When non-crystalline Si$_{0.78}$Mg$_{0.14}$Y$_{0.08}$O$_{0.968}$N$_{0.568}$ is calculated with HSE06 (remark: a learned potential made the glass), the calculated E$_g$ including tail states is 4.371 eV.
When Yb2CdGe2 in P4/mbm is calculated with r2SCAN, the plasma frequency is 2.83 eV, the RMS Fermi velocity is 3.00 ×10⁵ m/s, the resistivity–mean free path product (ρλ) is 19.2 ×10⁻¹⁶ Ω m², the ħω_p,min is 2.32 eV, the maximum plasma frequency is 3.65 eV and the best-axis ρλ is 11.1 ×10⁻¹⁶ Ω m².
When a Ni(100) [Fm-3m]/MoO$_3$(100) [Pnma] stack is calculated with r²SCAN+rVV10 (remark: this method failed a lab check: work of separation), the ideal work of separation (W$_{sep}$) is 1.53 J/m2.
When Ca$_3$Y$_2$Si$_3$O$_{12}$ in Ia-3d (T/K = 300) is calculated with r2SCAN, the frequency below which phonons contribute 50% of κ$_L$ is 59 cm⁻¹ and the frequency below which phonons contribute 90% of κ$_L$ is 215 cm⁻¹.
When TlMgYCl$_6$ in P312 is calculated with PET-OMat-S (machine-learned potential), the cell volume per atom is 31 Å³ per atom.
When K$_2$ZrTe$_3$ in P2$_1$/c is calculated with r²SCAN+rVV10, the main component V$_{zz}$ of the EFG tensor at Zr is -2.83 ×10²¹ V/m², the EFG asymmetry (Zr) is 0.49, the magnitude of C$_Q$(Zr) is 12.1 MHz and the highest ν$_{NQR}$(Zr) is 3.47 MHz.
When 15R-SiC is calculated with r2SCAN, the dE_g/dP is 0.7 meV/GPa, the calculated V(dE_g/dV) is -0.17 eV, the calculated slope of the minimum direct gap vs. ln(V/V$_0$) is -0.56 eV and the bulk modulus is 228 GPa. Experimentally, it has a bulk modulus of 224 GPa (15R, XRD). Experimentally, SiC (3C, F-43m) has a pressure slope of the gap of -3.4 meV/GPa (reanalysed experimental data, absorption edge).
When Zr$_2$Au$_3$Zn$_5$ in Cmc2$_1$ is calculated with r2SCAN, the ρλ product along the least favorable axis is 60.8 ×10⁻¹⁶ Ω m² and the degree of transport spin polarisation is -7 %.
When Pb$_4$GeS$_4$Se in R3m (keeping the Pb$_4$SnS$_4$Se lattice) is calculated with SevenNet-l3i5 (machine-learned potential), the lowest ω$_{opt}$(Γ) (< 0 if imaginary) is -54.13 cm⁻¹.
We ran r2SCAN on BaAgSi in P2$_1$3 and found that its volume-specific absorption cross-section σ$_{abs}$/V of a small sphere in H₂O (400–700 nm) is 15 μm²/μm³ and its volume-specific absorption cross-section σ$_{abs}$/V of a small sphere in H₂O (700–1350 nm) is 7.5 μm²/μm³.
We ran r2SCAN on Sn3Si in Imm2 (at 0.5 GPa) and found that its unit cell dimension a is 4.419 Å, its cell parameter along the b axis is 14.53 Å, its unit-cell parameter c is 7.657 Å, its mass per unit volume is 5.191 g cm⁻³, its average nearest-neighbour interatomic distance is 2.624 Å and its minimum first-shell distance around Sn is 2.636 Å.
We ran HSE06 on karrooite (MgTi$_2$O$_5$) and found that its unit cell dimension a is 3.716 Å, its cell parameter along the b axis is 9.701 Å and its unit-cell parameter c is 10.00 Å. Measurements on MgTi2O5 (Cmcm) find a = 3.745, b = 9.728, c = 9.99 Å (diffraction, on the paper's own axes).
We ran HSE06 on Al5GaP5As in P1 and found that its bulk modulus is 88 GPa.
We ran r2SCAN on TaCo$_4$Ir in F-43m and found that its L* value is 79, its redness (a*) is -2, its b* (CIELAB color) is -1 and its C* is 2.
When kesterite Ag2ZnGeS4 in I-4 is calculated with r2SCAN, the average on-site IFC (Ag) is 45 N/m, the average on-site IFC (Zn) is 104 N/m, the average on-site IFC (Ge) is 244 N/m and the average on-site IFC (S) is 144 N/m.
We ran r²SCAN+U on K$_2$MnV$_4$O$_{12}$ in P2$_1$/c and found that its E$_{form}$ is -2.4 eV atom⁻¹.